Simulation summary

## SrBiO2I (Cmcm), temperature: 300
PET-MAD, anharmonic (SCPH), at 300 K, on a structure that the potential relaxed and DFT didn't results
volume at 300 K by SCPH in a learned potential: 23.67 Å³ per atom
vibrational entropy at 300 K by SCPH in a learned potential: 167.5 J/(mol K)
experimental value: volume = 22.80 Å³/atom (diffraction)

## SmN (Fm-3m)
self-consistent phonons (a learned potential corrected by PBEsol, on DFT's structure as the potential relaxed it when warm) results
temperature from which it is stable by SCPH in a potential corrected to PBEsol: 0.0 K
static frequency of the softest mode that doubles the cell at 300 K by SCPH in a potential corrected to PBEsol: 99 cm⁻¹
static frequency of the lowest optical mode at Γ at 300 K by SCPH in a potential corrected to PBEsol: 134 cm⁻¹
lowest static frequency in the superlattice at 300 K by SCPH in a potential corrected to PBEsol: 62 cm⁻¹
vibrational entropy at 300 K by SCPH in a potential corrected to PBEsol: 51.4 J/(mol K)
vibrational free energy at 300 K by SCPH in a potential corrected to PBEsol: 8.3 meV per atom

## La2Rh3Zn (R-3m)
PBEsol, harmonic results
ratio of the lowest phonon gap's upper edge to its lower (1 if there is no gap) by PBEsol: 1.1
zero-point energy by PBEsol: 22.9 meV per atom
vibrational entropy at 298 K by PBEsol: 245.4 J/(mol K)

## CsCd4As3 (P4/mmm), element: Cs
PET-MAD, harmonic, on a structure that the potential relaxed and DFT didn't results
ratio of the lowest phonon gap's upper edge to its lower (1 if there is no gap) by a learned potential: 1
zero-point energy by a learned potential: 18.4 meV per atom
vibrational entropy at 298 K by a learned potential: 379.2 J/(mol K)
mean frequency of Cs's vibrations by a learned potential: 51 cm⁻¹
mean force constant of Cs by a learned potential: 22 N/m
root-mean-square displacement of Cs along one axis at 0 K by a learned potential: 0.0513 Å

## HfTiRu2 (P4/mmm)
PBEsol, harmonic, at constant volume results
harmonic heat capacity at 298 K by PBEsol: 93.2 J/(mol K)

## Lu2HgS4 (P-1)
r2SCAN+rVV10, harmonic, at constant volume results
harmonic heat capacity at 298 K by r2SCAN: 161.0 J/(mol K)

## half-Heusler ScPtSb (F-43m)
DFT (PBEsol) results
lowest optical phonon at the zone centre (negative if imaginary): 158.0 cm⁻¹
mean linear thermal expansion coefficient at 300 K: 8.604 10⁻⁶/K
mean Grüneisen parameter at 300 K: 1.739
heat capacity at constant pressure at 300 K: 71.70 J/(mol K)
entropy at 298.15 K: 103.23 J/(mol K)

## antifluorite Rb2Se
PET-OMAD-S (machine-learned potential) results
mean linear thermal expansion coefficient at 300 K: 20.64 10⁻⁶/K
mean Grüneisen parameter at 300 K: 0.955
heat capacity at constant pressure at 300 K: 75.30 J/(mol K)
entropy at 298.15 K: 159.60 J/(mol K)
experimental value: heat capacity = 74.7 J/(mol K) (298.15 K)

## Hf4Zr4N (P-3m1)
PET-OMAD, quasi-harmonic to first order, at constant pressure (on a structure that the potential relaxed and DFT didn't) results
heat capacity at constant pressure at 300 K by a learned potential: 211.5 J/(mol K)

## Zr2VB6 (R-3m)
DFT (PBEsol) results
mean linear thermal expansion coefficient at 300 K: 5.281 10⁻⁶/K
mean Grüneisen parameter at 300 K: 1.429
heat capacity at constant pressure at 300 K: 144.90 J/(mol K)
entropy at 298.15 K: 107.28 J/(mol K)

## LiTlO (P3m1)
r2SCAN+rVV10, harmonic results
ratio of the lowest phonon gap's upper edge to its lower (1 if there is no gap) by r2SCAN: 1.25
zero-point energy by r2SCAN: 44.7 meV per atom
vibrational entropy at 298 K by r2SCAN: 88.2 J/(mol K)

## Zr2AuH2 (I4/mmm), temperature: 300
PET-OMAD, anharmonic (SCPH), at 300 K (on a structure that the potential relaxed and DFT didn't) results
volume at 300 K by SCPH in a learned potential: 13.30 Å³ per atom
vibrational entropy at 300 K by SCPH in a learned potential: 126.5 J/(mol K)